{"formula": "V₃Sb", "sg": "Pm3̄n", "case": "in the unit cell of Nb₃Sb", "xc": "GGA-PBEsol", "remark": "without LO-TO splitting", "highest Γ-point phonon frequency [1/cm]": 169}
{"formula": "ZnNi₂Co₃", "sg": "P4/mmm", "case": "double counting: fixed, kelvin: 600", "xc": "PBEsol+DMFT at 600 K with a fixed double counting", "magnetic-ion share of the DMFT DOS at the gap edge where that share is smaller (0 if gapless or if a wide band sets the gap) [%]": 0.0}
{"formula": "Mg₂ScY", "sg": "Fm3̄m", "xc": "PBEsol with the coupling to phonons", "electronic heat capacity coefficient γel [mJ/(mol K²)]": 15.49}
{"formula": "Mn₂SrN₂", "sg": "P3̄m1", "xc": "GGA-PBE", "calculated density [g/cm^3]": 5.67, "formation energy ΔEcp relative to the most competing phases [meV atom⁻¹]": 178, "E_coh [eV atom⁻¹]": 4.36, "N(EF) [per eV per atom]": 0.36}
{"formula": "Si(O)(O)–O–Si dimer terminated by HO (left) and OH (right) under +1% strain", "xc": "GGA-PBE", "E_strain + E_steric [eV per dimer]": -0.26, "IE [eV]": 4.91}
{"formula": "Sn₂GeSi", "sg": "P4̄m2", "xc": "PET-MAD-S 1.6 (machine-learned potential)", "softest optical mode frequency at q = 0 (negative if unstable) [1/cm]": 53.78}
{"formula": "galena (PbS)", "sg": "Fm3̄m", "case": "at 2 GPa", "xc": "GGA-PBEsol", "remark": "without LO-TO splitting", "highest Γ-point phonon frequency [1/cm]": 93, "lab value": "PbS (Fm-3m) at ambient pressure: highest zone-centre phonon = 65 cm⁻¹ (at 300 K)"}
{"formula": "Ga₂Ir₃Fe", "sg": "P3̄m1", "xc": "GGA-PBE", "volume [Å³/atom]": 14.1}
{"formula": "AlNaGe", "sg": "P4/nmm", "xc": "WC", "near-Fermi-level density of states (DOS, window half-width ≈ 0.2 eV) [states/eV per atom]": 0.145}
{"formula": "NaInSe2", "sg": "R-3m", "case": "+3.6% biaxial strain in the (0001) plane", "xc": "PET-MAD-S 1.6+D3(BJ) (machine-learned potential)", "ΔE vs. the undeformed cell [meV atom⁻¹]": 19.72, "mean in-plane normal stress in the tension-positive convention [GPa]": 3.571}
{"formula": "MgHfF6", "sg": "Fm-3m", "xc": "r²SCAN", "calculated density [g/cm^3]": 4.21, "formation energy ΔEcp relative to the most competing phases [meV atom⁻¹]": -12, "E_coh [eV atom⁻¹]": 5.67}
{"formula": "PtPdBa₆", "sg": "R3̄", "xc": "r²SCAN", "remark": "the magnetic order is undecided", "total magnetic moment per atom [μB/atom]": 0.00}